DFT results

Calculations on trigonal CeThO₄ [P3̄m1] with r2SCAN+rVV10 yield a volume per atom of 13.9 Å³ per atom.
With r²SCAN, we obtain for LaAcNpN4 [I4mm] a volume per atom of 16.8 Å³ per atom.
With r²SCAN, we obtain for tetragonal BaAg₂Ge₂ [I4/mmm] (uniaxial strain ∥ [100]: +1.6%) a volume per atom of 23.1 Å³ per atom. When unstrained BaAg2Ge2 (I4/mmm) is measured, the volume is 22.42 Å³/atom (diffraction).
With r²SCAN, we obtain for ErPtF7 [P21/c] a volume per atom of 13.6 Å³ per atom.
With r2SCAN+rVV10, we obtain for orthorhombic OsI₂F₂ [Cmmm] a volume per atom of 23.3 Å³ per atom.
Calculations on Cs2NiBrCl5 [I4mm] (+2.4% biaxial strain in the (001) plane) with HSE06 yield a volume per atom of 32.6 Å³ per atom.
Calculations on monoclinic Ca₂NiIrO₆ [P2₁/c] with r2SCAN+U yield a volume per atom of 11.3 Å³ per atom.
With r²SCAN, we obtain for tetragonal HfTiIr₂Pt₄ [I4/mmm] a volume per atom of 15.3 Å³ per atom.